Values from experiment

composition & method & unit cell volume [Å³] \\
\hline
InP2H14C3N2O6F (P-1, Z = 2, 293 K, diffraction) & experiment & 530.3 \\
InTe (Fm-3m, 8 atoms per cell) & experiment & 233.1 \\
Cu15Si4 (cubic, I-43d, 76 atoms per cell) & experiment & 911 \\
Nd2Sn2O7 (pyrochlore, Fd-3m, 88 atoms per cell) & experiment & 1179 \\
V2C (Mo2C type, pseudohexagonal, P-3m1, Z = 1) & experiment & 33.62 \\
Fe0.5Co1.5Nb (alloy, C14, P63/mmc, Z = 4, powder, XRD Rietveld) & experiment & 156.9 \\
ThO2 (Fm-3m, 12 atoms per cell, Guinier X-ray powder diffraction) & experiment & 175.4 \\
RbNd2CuS4 (Cmcm, 32 atoms per cell, diffraction) & experiment & 794.3 \\
Bi3Te2S (sulphotsumoite, P-3m1, Z = 2) & experiment & 378 \\
Pd2Mo3N (P4132, Z = 4, synchrotron powder X-ray diffraction) & experiment & 316.8 \\
Ca5V3O12F (P-1, 42 atoms per cell, diffraction) & experiment & 570.5 \\
CsI (Pm-3m, 2 atoms per cell, single crystal) & experiment & 95.19 \\
K3EuGe3H2O10 (Pnma, 76 atoms per cell, 296 K, diffraction) & experiment & 1148 \\
Pd3Hf (D0_24, P63/mmc, Z = 4) & experiment & 249.1 \\
Co2AlO4 (alloy, Fd-3m, 56 atoms per cell, powder XRD) & experiment & 530.7 \\
CeSi2Ru2 (I4/mmm, Z = 2, diffraction) & experiment & 171.5 \\